compound & space group & case & theory & atomic volume [Å^3/atom] & measured \\
\hline
Sc$_5$Hf$_5$Ge$_6$ & Amm2 & - & DFT-r2SCAN & 19.2 & - \\
Cu$_2$P & Fm$\bar{3}$m & - & r²SCAN+SOC & 13.5 & - \\
SrCa$_2$Se$_3$ & P$\bar{3}$m1 & - & PET-OMat-S (machine-learned potential) & 28.1 & - \\
Ca$_3$CuAu$_6$Ge$_4$ & Imm2 & - & DFT-r2SCAN & 19.5 & - \\
ScBi3Ru2O9 & C2/m & at 15 GPa & SevenNet-0 (machine-learned potential) & 12.2 & - \\
Pd$_7$In & I4/mmm & +3% strain applied along the [100] axis & GFN1-xTB (tight binding) & 16.0 & - \\
C$_{12}$H$_{10}$Cl$_2$N$_2$O$_4$Pd & P$\bar{1}$ & - & r²SCAN+rVV10 & 10.6 & volume = 11.43 Å³/atom (295 K, diffraction) \\
Fe$_2$BP$_3$O$_{12}$ & P6$_3$/m & - & r²SCAN+U & 11.6 & volume = 11.49 Å³/atom (293 K, diffraction) \\